We ran r²SCAN + spin-orbit coupling on Sr3Hf2O7 (Ccce) and found that its r2SCAN gap with SOC is 4.75 eV.
When SrGa2P2 (P2/m) is calculated with r²SCAN + spin-orbit coupling, the r2SCAN gap with SOC is 0.74 eV.
When YRhF6 (R-3) is calculated with r²SCAN + spin-orbit coupling, the r2SCAN gap with SOC is 2.45 eV.
We ran r²SCAN + spin-orbit coupling on LiAuO2 (I4122) and found that its r2SCAN gap with SOC is 1.78 eV.
When Na4BeCl6 (Cc) is calculated with r²SCAN + spin-orbit coupling, the r2SCAN gap with SOC is 5.86 eV.
We ran r²SCAN + spin-orbit coupling on NaLiGe2Br6 (C2/c) and found that its r2SCAN gap with SOC is 3.39 eV.
We ran r²SCAN + spin-orbit coupling on CsRbZn2Sb2 (P-3m1) and found that its r2SCAN gap with SOC is 0.74 eV.
Experiment gives HgCd(SCN)4 (I-4) a band gap of 3.27 eV. When cadmium mercury thiocyanate (HgCd(SCN)4) (I-4) is calculated with r²SCAN + spin-orbit coupling, the r2SCAN gap with SOC is 2.84 eV.
When KTl2GaI4 (P2/m) is calculated with r²SCAN + spin-orbit coupling, the r2SCAN gap with SOC is 1.99 eV.
We ran r²SCAN + spin-orbit coupling on Ba2InO3Cl (P4/nmm) and found that its r2SCAN gap with SOC is 2.65 eV.
When BaSrSi4O4N4 (P1) is calculated with r²SCAN + spin-orbit coupling, the r2SCAN gap with SOC is 4.91 eV.
We ran r²SCAN + spin-orbit coupling on Fr2BaNb2O7 (C2/m) and found that its r2SCAN gap with SOC is 2.51 eV.
We ran r²SCAN + spin-orbit coupling on TeS2 (C2) and found that its r2SCAN gap with SOC is 1.25 eV.
Experiment gives Sr2Sb2O2S3 (P21/c) a band gap of 2.44 eV (powder, diffuse reflectance). When Sr2Sb2O2S3 (C2/m) is calculated with r²SCAN + spin-orbit coupling, the r2SCAN gap with SOC is 1.29 eV.
We ran r²SCAN + spin-orbit coupling on Ce4Y2O11 (P-4m2) and found that its r2SCAN gap with SOC is 2.08 eV.
Experimentally, Ba2BiTaO6 (R-3) has a band gap of 3.2 eV (film, 40 nm, optical absorption). When cubic double perovskite Ba2BiTaO6 is calculated with r²SCAN + spin-orbit coupling, the r2SCAN gap with SOC is 2.31 eV.